Calculated properties

| formula | space group | system | method | remark | result | lab value |
|---|---|---|---|---|---|---|
| KTO (KTaO3) | Pm-3m, cubic | Pb(K) defect, site fraction 1/8 | LDA | doubtful: it includes the strain energy of another functional's geometry | substitutional energy 2.51 eV | - |
| SnMoTi | I4/mmm, tetragonal | - | r²SCAN | - | NN Mo–Mo separation 2.73 Å; nearest-neighbour bond length d(Ti–Mo) 2.75 Å; nearest-neighbour bond length d(Ti–Sn) 2.87 Å | - |
| PdBaGe3 | I4mm, tetragonal | - | r²SCAN | - | electric field gradient (EFG) Vzz at barium nuclei 1.93 ×10²¹ V/m²; EFG asymmetry parameter η at the Ba site 0.00; unsigned quadrupole coupling constant (QCC) of Ba 11.0 MHz; Ba NQR frequency ν_NQR (highest line) 5.50 MHz | - |
| rhombohedral tungsten disulfide | - | under biaxial strain of +2.4% in the (0001) plane, other dimensions fixed | HSE06+D3(BJ) | - | calculated energy band gap 1.19 eV | unstrained WS2 (3R, R3m): optical gap 2.07 eV |
| Nb5TaLi2O16 | P1, triclinic | - | PBEsol | - | bulk modulus B 104 GPa | - |
| CuK3F7 | P4/mbm, tetragonal | - | r²SCAN | - | mean Bader charge on potassium atoms 0.91 e; mean Bader charge on copper atoms 1.81 e; mean Bader charge on fluorine atoms -0.65 e | - |
| Ga3InN4 | P-4m2, tetragonal | temperature: 300 | Boltzmann equation in PET-MAD, on a structure that the potential relaxed and DFT didn't | - | fractional contribution of the wave-like channel to κph at T = 300 K from the BTE using a machine-learning potential (MLP) 0.00 %; four-phonon scattering rate normalized to the total rate for heat-carrying phonons at 300 K (BTE with MLP force constants) 5.0 %; mean free path above which phonons carry half of the heat at 300 K (Boltzmann transport, machine-learned potential) 148.2 nm; BTE-calculated a-axis lattice thermal conductivity κL at T = 300 K using a machine learning potential (MLP) 103.05 W m-1 K-1; lattice thermal conductivity along the b axis at 300 K from the Boltzmann transport equation with a machine-learning potential 103.05 W m-1 K-1; κL along c at 300 K (MLIP-BTE) 63.24 W m-1 K-1 | In0.25Ga0.75N (alloy, P63mc): thermal conductivity 2.8 W/(m K) (film, 608 nm, 295 K, time-domain thermoreflectance) |
| GaYCa | Cmcm, orthorhombic | - | r²SCAN | - | L* value 75; colour parameter a* -4; b* (CIELAB color) 4; C*ab 5 | - |